DFT results

1. InGeSiP (Pmm2): r²SCAN ε∞ 11.83
2. C4H8CdO6 (P21/c): r2SCAN+rVV10 shifted to the HSE06 gap refractive index in the long-wavelength limit 1.62, ε∞ 2.63, refractive index n (λ = 589 nm) 1.64, static electronic birefringence 0.124, birefringence at a wavelength of 589 nm 0.130, Abbe number 59
3. CsTlCeF6 (P312): r2SCAN shifted to the HSE06 gap RI at 589 nm (polarization ⊥ c) 1.57, refractive index along the c axis at 589 nm 1.52
4. Ir8In (I4/mmm): r²SCAN unscreened Drude plasma energy 4.26 eV, minimum principal-axis bare plasma energy ħω_p,min 3.85 eV, Q_LSP (−ε′/ε″) at 633 nm 0.42, solar energy absorption of an opaque layer 27 %, visible light transmittance of a 10 nm film 13 %, width of the hyperbolic frequency range 0.00 eV
5. Sr5Ga5Bi (P-6m2): r²SCAN dip position in the reflection spectrum 520 nm, reflectivity at the dip wavelength 49 %
6. MAX-phase V2GeC: r²SCAN electron-phonon resistivity at 300 K 29.0 micro-ohm cm; vs observed: resistivity = 21 μΩ cm (295 K)
7. NH4ZrSnF7 (Pmna): r²SCAN N 2p orbital occupancy per atom 4.2, centroid of the occupied N 2p PDOS (E_VBM = 0) -7.73 eV, H 1s orbital occupancy per atom 0.4, centroid of the occupied H 1s PDOS (E_VBM = 0) -7.81 eV, Zr 4d orbital occupancy per atom 1.5, centroid of the occupied Zr 4d PDOS (E_VBM = 0) -5.26 eV
8. FeCo6Al5 (Cmmm), neutral Co vacancy, site 8n at 0 0.17 0.25, Co-rich: r²SCAN formation energy 1.52 eV